DFT results

SrMgAu11 [C2/m] by DFT (r2SCAN) → optical dielectric constant (real part, 633 nm) -14, imaginary part of the relative permittivity at 633 nm 13
CoMnTeO6 [P42nm] by r2SCAN+U → root-mean-square displacement of Co along one axis at 0 K 0.037 angstrom, root-mean-square displacement of Mn along one axis at 0 K 0.034 angstrom, root-mean-square displacement of Te along one axis at 0 K 0.027 angstrom, root-mean-square displacement of O along one axis at 0 K 0.053 angstrom
Sc4In3N7 [I4/mmm], +1% isotropic strain within the (001) plane by DFT (r2SCAN) → lattice constant a 3.268 angstrom, cell length c 31.88 angstrom, mass density 6.072 g cm⁻³, avg. NN distance r_NN 2.240 angstrom, shortest bond length from Sc to its first coordination sphere 2.197 angstrom, maximum distance from Sc to its first-shell neighbors 2.311 angstrom
Hf2CSn MAX phase, +2.25% shear, axes [1-100] and [0001] by DFT-PBEsol → DOS within ~0.2 eV of E_F 0.377 states/eV per atom, energy relative to the unstrained structure 2.885 meV atom⁻¹, shear component of the stress tensor 2.391 GPa
MgIn2Sn [P4/mmm] by DFT (r2SCAN) → formation energy from the elements -0.02 eV/atom
CsClF2 [R-3m] by DFT (r2SCAN) (remark: doubtful) → hole effective mass (harmonic mean over directions) 4.335 m_e
Ni2Ag2SnSb [P4mm], constrained to the Ag2Au2SnSb lattice by HISS+SOC → computed bandgap energy 0.00 eV
Sr2PtGe3 [Pmm2] by DFT (r2SCAN) → DOS(E_F) (with SOC) 0.35 per eV per atom
CsFeCr2O8 [P-3] by r2SCAN+U shifted to the HSE06 gap → ordinary refractive index at 589 nm 2.17, refractive index along the c axis at 589 nm 2.15
P63/mmc Mg(0001) on C2/c Ba2ZnO3(001), fit 2 by r2SCAN+rVV10 → shortest interatomic distance across the interface 1.98 angstrom, dipole-induced potential shift at the interface 2.63 eV
rock-salt erbium phosphide, electrons by r2SCAN + SOC (remark: The undoped crystal's own electrons and holes change the coefficient by 10 μV/K or more up to 10²⁰ per cm³ at 300 K, up to 10²⁰ at 600 K and up to 10²¹ at 900 K, and the second set's often at heavier doping and lower temperature too. Those values hang on the overlap, and on giving electrons and holes the same relaxation time. r2SCAN can close a real gap. In the DFT code and without spin-orbit coupling, HSE06 gives these bands no gap) → 300 K Seebeck coefficient when doped to 1e+18 carriers per cubic centimeter -5 uV/K, 300 K Seebeck coefficient when doped to 1e+19 carriers per cubic centimeter -5 uV/K, 300 K Seebeck coefficient when doped to 1e+20 carriers per cubic centimeter -6 uV/K, 300 K Seebeck coefficient when doped to 1e+21 carriers per cubic centimeter -13 uV/K
calcium ferrite (CaFe2O4) by r2SCAN + SOC → magnetic anisotropy constant K 0.50 MJ/m³, magnetic anisotropy energy (MAE) 0.12 meV per magnetic atom
BaTi4O9 [Pmmn], Ba migration by the vacancy mechanism, charge: 2, path: the easiest by r2SCAN on a learned potential's paths → migration barrier 1.52 eV
AlCmO3 [R-3c] by DFT (r2SCAN) → n-type DOS effective mass 28 m_e, electron effective density of states (Nc) at 300 K 3.7e+21 cm⁻³, energy offset of the next same-spin conduction band 0.00 eV, effective mass (holes) 2.1 m_e, density-of-states mass m_d* for holes 9.4 m_e, effective density of states for holes at T = 300 K 7.2e+20 cm⁻³
CuBi3 [Cmce] by r2SCAN+rVV10 → net magnetization 0.00 μ_B/atom
Y8Si11 [Imm2], (0 0 1) surface plane, top layer 2 Y, then 2 Si and 2 Si by DFT (r2SCAN) → vacuum work function 2.39 eV
BaMnPtO6 [P312] by DFT (r2SCAN) → vibrational contribution to the free energy at 50 K 66 meV atom⁻¹, vibrational contribution to the free energy at 100 K 64 meV atom⁻¹, vibrational contribution to the free energy at 200 K 54 meV atom⁻¹, vibrational contribution to the free energy at 298 K 36 meV atom⁻¹, vibrational contribution to the free energy at 600 K -54 meV atom⁻¹, vibrational contribution to the free energy at 1000 K -228 meV atom⁻¹
Au3Cu [Imm2] by EAM (force field) → atomic volume 15.2 Å³/atom [experiment: Au3Cu (Pm-3m): volume = 17.07 Å³/atom (diffraction)]
SrLa2Hg3 [P4/mmm], +1.5% shear, axes [100] and [001] by DFT (r2SCAN) → DOS within ~0.2 eV of E_F 0.919 states/eV per atom, energy relative to the unstrained structure 0.449 meV atom⁻¹, shear component of the stress tensor 0.331 GPa
SrLaGa4 [P6/mmm] by DFT (r2SCAN) (remark: metallic, and in good metals electrons carry most of the heat) → Pugh's ductility index (B/G) 1.26, longitudinal sound velocity 4.61 km/s, transverse speed of sound 2.86 km/s, average sound velocity 3.16 km/s, Debye temperature θ_D 322 K, minimum lattice contribution to the thermal conductivity 0.68 W/m-K
AlInN2(100) [Pmc2_1] [wurtzite (11-20)] covered by TmMg(110) [Pm-3m] by r2SCAN+rVV10 (remark: this method failed a lab check: work of separation) → separation work 2.80 J m-2
KHf4Se8 [R-3m] by DFT (r2SCAN) → atomic volume 30.9 Å³/atom
BaRu2In9 [P6/mmm], 99Ru Mössbauer spectrum by DFT (r2SCAN) → Ru Mössbauer isomer shift with respect to ruthenium metal -0.56 mm/s, Ru quadrupole coupling constant 0.30 mm/s, zz component of the Ru electric-field-gradient tensor in its principal axis system 3.93 ×10²¹ V/m², electric field gradient asymmetry η at the ruthenium nucleus 0.00
monoclinic hafnia, V(Hf)–H(i) complex by hybrid DFT (HSE06) (remark: v_Hf(-4) may not be converged) → binding energy for Fermi level in the middle of the gap (isolated defects minus complex) 2.64 eV